NbCuO3 (P2_1/c, no. 14) was studied in r2SCAN + spin-orbit coupling (remark: The undoped crystal's own electrons and holes change the coefficient by 10 μV/K or more up to 10¹⁸ per cm³ at 600 K and up to 10²⁰ at 900 K, and the second set's often at heavier doping and lower temperature too. Those values, of which some even have their sign reversed, hang on the gap, and on giving electrons and holes the same relaxation time. r2SCAN usually makes a gap too narrow. HSE06 gives these bands a gap of 1.80 eV), where its undoped Seebeck coefficient at 600 K in the density-of-states scattering model equals -682 μV/K and its undoped Seebeck coefficient at 900 K in the density-of-states scattering model equals -474 μV/K. Fe2LaC3 (Cmcm, no. 63) was studied in r2SCAN meta-GGA, where its occupation n_5d per La atom equals 1.8, its occupied La 5d band centre relative to EF equals -3.41 eV, its occupation n_4f per La atom equals 0.2, its occupied La 4f band centre relative to EF equals -2.05 eV, its occupation n_3d per Fe atom equals 6.7 and its occupied Fe 3d band centre relative to EF equals -2.81 eV. Within PET-OMAD-S (machine-learned potential), Tl3AgP2Se2 (P-4m2, no. 115) is found to have a minimum optical phonon frequency ω_min at the Γ point (imaginary modes negative) of 34.22 cm-1, a lattice thermal conductivity (κxx + κyy + κzz)/3 at room temperature of 4.374 W m⁻¹ K⁻¹, a lattice thermal conductivity κ⊥ (normal to c) at room temperature of 4.893 W m⁻¹ K⁻¹, a κL along the c axis at room temperature of 3.337 W m⁻¹ K⁻¹ and a lattice thermal conductivity (κxx + κyy + κzz)/3 at room temperature with one isotope per element of 4.402 W m⁻¹ K⁻¹. Ba4Au3Sn (Pmm2) was studied in r2SCAN meta-GGA, where its hyperbolic window width equals 0.00 eV and its ⟨ε2^inter⟩ (800–2500 nm) equals 24. Within r2SCAN meta-GGA, Zn2BaF7 (Cmmm, no. 65) is found to have an occupation n_5p per Ba atom of 6.0, an occupied Ba 5p band centre relative to EF of -9.22 eV, an occupation n_3d per Zn atom of 9.8, an occupied Zn 3d band centre relative to EF of -3.71 eV, an occupation n_2p per F atom of 5.7 and an occupied F 2p band centre relative to EF of -2.11 eV. a (11-20)-oriented RbCsHCl surface (R3m, no. 160) (4.5 Å film) was studied in DFT (PBEsol), where its E_vac − E_CBM equals 0.8 eV. Ti2AlSe4 (Pm, no. 6) was studied in r2SCAN+rVV10, where its maximum local moment m_max equals 1.06 μ_B, its magnetisation μ0M equals 0.10 T, its modulus of the electron spin polarization P(EF) equals 13 % and its energy gain of the FM state over the most stable alternative spin configuration equals -8 meV per magnetic atom. Within DFT (PBEsol), LaNiPdAs2 (I-4m2) (+0.5% biaxial strain in the (110) plane) (remark: without LO-TO splitting) is found to have a highest-frequency Γ mode without LO–TO splitting of 235 cm-1. Within r2SCAN meta-GGA, G-phase Ni16Ta6Si7 is found to have a mean linear CTE at room temperature of 8.2 ×10⁻⁶ K⁻¹, an average linear thermal expansion coefficient between 300 and 1000 K of 8.9 ×10⁻⁶ K⁻¹, a direction-averaged linear thermal expansivity at room temperature from a full quasi-harmonic calculation of 8.6 ×10⁻⁶ K⁻¹, an electronic component αe of the coefficient of thermal expansion of 0.1 ×10⁻⁶ K⁻¹, a Grüneisen parameter γ at room temperature of 1.92 and a (∂P/∂T)_V at room temperature of 6.0 MPa/K. Within mTASK, GaCuSiTe4 (I-4, no. 82) is found to have an average electron effective mass of 0.43 mₑ. Within r2SCAN meta-GGA, Bi6AuZr10 (P-31m, no. 162) is found to have a resistivity × MFP, worst axis of 37.9 ×10⁻¹⁶ Ω m². Bi6Y5La (C2/m, no. 12) was studied in PET-OMAD-S (machine-learned potential), where its ΔHf equals -0.9 eV atom⁻¹. AgTe (Pnma) (on the r2SCAN+rVV10 structure) was studied in G0W0 from HSE06, where its computed Eg (direct) equals 0.92 eV. In experiments on AgTe (Pnma), the band gap is 0.73 eV (orthorhombic). Within r2SCAN meta-GGA, In5Ir2 (C2/c, no. 15) is found to have a volume per atom of 21 Å³/atom. Within r2SCAN+rVV10, diyttrium tritelluride (Y2Te3) (R-3, no. 148) is found to have a single-crystal elastic constant C11 of 62.3 GPa, a single-crystal elastic constant C12 of 19.3 GPa, a single-crystal elastic constant C13 of 22.9 GPa, a single-crystal elastic constant C33 of 61.9 GPa, a single-crystal elastic constant C44 of 23.7 GPa and a single-crystal elastic constant C14 of -1.2 GPa. Within r2SCAN meta-GGA, V5Nb2O10 (P-1, no. 2) is found to have a net moment per magnetic atom from an unconstrained noncollinear calculation of 0.00 μ_B. Within r2SCAN+rVV10, Mg3Se4 (P-421m) is found to have a net spin moment of 0.0 μB/atom. AlRhIrTi (I-4m2, no. 119) was studied in HSE12, where its computed energy band gap equals 0.0 eV. V5S4 (I4/m, no. 87) (+0.5% uniaxial strain along [001]) was studied in r2SCAN meta-GGA, where its a-axis length equals 8.927 Å, its unit-cell parameter c equals 3.183 Å, its mass per unit volume equals 5.013 g cm⁻³, its mean distance to the closest neighbouring atom equals 2.341 Å, its shortest V–X distance (X in the first shell) equals 2.322 Å and its longest V bond length in the first coordination shell equals 2.617 Å. In the lab, unstrained V5S4 (I4/m) shows a = 8.988, c = 3.224 Å (diffraction). Within vdW-DF-cx, AlIr2Sr2Si (P4mm, no. 99) (-4.5% biaxial strain in the (001) plane, other dimensions held) is found to have a density of electronic states g(E) within roughly 0.2 eV on either side of the Fermi level of 0.589 states/eV per atom, an energy difference ΔE with respect to the unstrained lattice of 66.53 meV/atom and an avg. in-plane stress (+ = tension) of -11.20 GPa. Within r2SCAN+rVV10 with HSE06 band edges, monolayer ZrSeS stacked on monolayer MoxW1−xSe2 (x = 0.5) (remark: this method failed a lab check: barrier for holes) is found to have a hole barrier from the bottom layer into the top layer of 0.754 eV. Within PBEsol+DMFT, VSn3N (C2/m, no. 12) is found to have a largest long-lived d-shell local moment in the paramagnetic state of 0.287 μ_B, a largest instantaneous d-electron local moment of 1.808 μ_B and a quasiparticle mass enhancement of 1.191. Within r2SCAN+U, FeCaP2O7 (P2_1/c, no. 14) is found to have an occupation n_3d per Fe atom of 6.1, a Fe 3d-band center vs. VBM (occupied states) of -3.33 eV, an occupation n_3p per P atom of 0.9, a P 3p-band center vs. VBM (occupied states) of -6.75 eV, an occupation n_2p per O atom of 4.9 and an O 2p-band center vs. VBM (occupied states) of -4.62 eV. CaGeTe2 (P4/mmm, no. 123) was studied in r2SCAN+rVV10, where its computed energy band gap equals 0.7 eV. A neutral vacancy on the oxygen sublattice (site 2 of 4) in ZnCu2O4 (R3m, no. 160) (28-atom cell) was studied in r2SCAN meta-GGA, where its density of electronic states g(E) within roughly 0.4 eV on either side of the Fermi level equals 0.568 states/eV per atom. Within HSE06 + spin-orbit coupling, conduction-band electrons in Li2BPDC (C14H8Li2O4) (P2_1/c, no. 14) is found to have a maximum S²σ/τ at room temperature of 10 ×10¹⁰ W/(m K² s), a maximum S²σ/τ at 600 K of 15 ×10¹⁰ W/(m K² s) and a maximum S²σ/τ at 900 K of 16 ×10¹⁰ W/(m K² s). Within r2SCAN meta-GGA, a (11-20)-oriented Ga2Pt2CaBa surface (P-3m1, no. 164) (8.8 Å film) is found to have a mean distance to the closest neighbouring atom of 2.698 Å, a separation of the film's two opposite outermost atomic planes of 6.861 Å and a shortest interatomic distance of 2.435 Å. Al2Sc6CO (Fm-3m, no. 225) was studied in HSE06 hybrid DFT, where its minimum optical phonon frequency ω_min at the Γ point (imaginary modes negative) equals 117.6 cm-1. RbKNaH3 (P21/m) was studied in r2SCAN meta-GGA, where its me* (23° from [100]) equals 0.45 mₑ, its electron effective mass along the b axis equals 0.72 mₑ and its electron effective mass along a direction 4° from [101] equals 0.76 mₑ. InHgSbSe (R3m, no. 160) (on the lattice of CdInSbSe) was studied in DFT (PBEsol), where its C44 equals 15.63 GPa, its ν (Hill average) equals 0.338, its longitudinal acoustic velocity (polycrystalline average) equals 3.213 km s⁻¹, its transverse wave speed cT in a polycrystalline solid equals 1.588 km s⁻¹ and its Debye characteristic temperature from elastic data equals 168.0 K. A manganese-on-rhodium substitution in AuPd2RhBa6 (R3, no. 146) (1 in 4) was studied in DFT (PBEsol), where its substitutional energy equals 2.3 eV. Zr3TaN4 (Pm-3m) was studied in r2SCAN meta-GGA, where its incompressibility equals 283 GPa.